At the r²SCAN+D3(BJ) level, C12H11Cl3CoN6 [P-1] (remark: without LO-TO splitting) shows a highest zone-center phonon of 3434 cm-1.
At the DFT-r2SCAN level, CoHf2N [Cmcm] (-1.6% uniaxial deformation along [010]) (remark: without LO-TO splitting) shows a highest zone-center phonon of 497 cm-1.
At the DFT-r2SCAN level, Al2GaInN3Sb [Pm] (remark: without LO-TO splitting) shows a highest zone-center phonon of 807 cm-1.
According to PBE0, HfMgO3 [R3c] (remark: without LO-TO splitting) has a highest zone-center phonon of 768 cm-1.
Experiment gives unstrained PdS (tetragonal PdS, P42/m) a highest zone-centre phonon of 400.1 cm⁻¹ (ceramic, 10 K, Raman scattering). According to DFT-PBEsol, PdS [P63/mmc] (-1% biaxial strain in the (0001) plane) (remark: without LO-TO splitting) has a highest zone-center phonon of 226 cm-1.
According to PET-OMAD-S (machine-learned potential), AgS2 [Pa-3] (remark: without LO-TO splitting) has a highest zone-center phonon of 540 cm-1.
At the PET-OMat-S (machine-learned potential) level, FeSi2Ti2 [C2/m] (remark: without LO-TO splitting) shows a highest zone-center phonon of 474 cm-1.
According to DFT-HSE06, ordered Ge0.125Si0.875 [Cm] (-2.4% biaxial strain parallel to (001), zero out-of-plane strain) (remark: without LO-TO splitting) has a highest zone-center phonon of 547 cm-1.
According to DFT-r2SCAN, ordered In0.75Al0.25As [P3m1] (remark: without LO-TO splitting) has a highest zone-center phonon of 353 cm-1.
At the vdW-DF-C09 level, Al2Pd2TaV [P-4m2] (remark: without LO-TO splitting) shows a highest zone-center phonon of 331 cm-1.
According to DFT-r2SCAN, GeIn4S4 [Pa-3] (remark: without LO-TO splitting) has a highest zone-center phonon of 328 cm-1.
According to DFT-r2SCAN, laurionite-type HIOPb (remark: without LO-TO splitting) has a highest zone-center phonon of 3722 cm-1.
According to SOGGA, Ga2MgZr [P4/mmm] (remark: without LO-TO splitting) has a highest zone-center phonon of 312 cm-1.
At the r²SCAN+rVV10 level, CaO4Sb2 [C2/m] (remark: without LO-TO splitting) shows a highest zone-center phonon of 753 cm-1.
According to DFT-PBEsol, CdPb2S2Se [Cm] (biaxial ε∥ = +3%, (001) plane) (remark: without LO-TO splitting) has a highest zone-center phonon of 245 cm-1.
At the DFT-r2SCAN level, S2SnTe2W [C2] (remark: without LO-TO splitting) shows a highest zone-center phonon of 470 cm-1.
As measured, unstrained OSr (Fm-3m) has a highest zone-centre phonon of 224 cm⁻¹. According to r²SCAN+D4, rock-salt OSr [Fm-3m] (-2.4% uniaxial deformation along [111]) (remark: without LO-TO splitting) has a highest zone-center phonon of 224 cm-1.
According to MACE-MPA-0 (machine-learned potential), Co7Mo2Nb4 [R3m] (remark: without LO-TO splitting) has a highest zone-center phonon of 285 cm-1.
According to DFT-r2SCAN, MgHg4SeTe4 [Imm2] (at 4 GPa) (remark: without LO-TO splitting) has a highest zone-center phonon of 314 cm-1.
At the DFT-r2SCAN level, Cd2HgSe3 [P-4m2] (remark: without LO-TO splitting) shows a highest zone-center phonon of 192 cm-1.
At the DFT-r2SCAN level, La9Ru4In5 [I4/mmm] (remark: has imaginary modes; without LO-TO splitting) shows a highest zone-center phonon of 180 cm-1.
According to DFT-PBEsol, KNaTa2O6 [Amm2] (at 2.5 GPa) (remark: without LO-TO splitting) has a highest zone-center phonon of 893 cm-1.
At the PET-MAD-S 1.6 (machine-learned potential) level, Cd2Pb2S3Se [C2] (remark: without LO-TO splitting) shows a highest zone-center phonon of 242 cm-1.
According to DFT-PBEsol, V3Ag4 [P6/mmm] (remark: without LO-TO splitting) has a highest zone-center phonon of 274 cm-1.
At the PET-MAD-S 1.6 (machine-learned potential) level, MoPtRuTi [Pmmm] (remark: without LO-TO splitting) shows a highest zone-center phonon of 259 cm-1.
According to MACE-MPA-0 (machine-learned potential), AlBGaP3 [Imm2] (remark: without LO-TO splitting) has a highest zone-center phonon of 488 cm-1.
According to PET-MAD-S 1.6 (machine-learned potential), SrGa2Bi [P4/mmm] (remark: without LO-TO splitting) has a highest zone-center phonon of 148 cm-1.
According to DFT-HSE06, Hf2OTi2 [P4/mmm] (remark: without LO-TO splitting) has a highest zone-center phonon of 479 cm-1.
According to DFT-HSE06, A15 V3Au [Pm-3n] (+1.6% biaxial strain in the (110) plane) (remark: without LO-TO splitting) has a highest zone-center phonon of 271 cm-1.
According to PET-MAD-S 1.6 (machine-learned potential), C3Ge5NbSi7 [R3m] (remark: without LO-TO splitting) has a highest zone-center phonon of 761 cm-1.
At the DFT (LDA) level, Ga3InP2Sb2 [P-4m2] (remark: without LO-TO splitting) shows a highest zone-center phonon of 328 cm-1.
At the r²SCAN+rVV10 level, 1T-MnSe2 [P-3m1] (+0.75% biaxial strain in the (0001) plane) (remark: without LO-TO splitting) shows a highest zone-center phonon of 289 cm-1.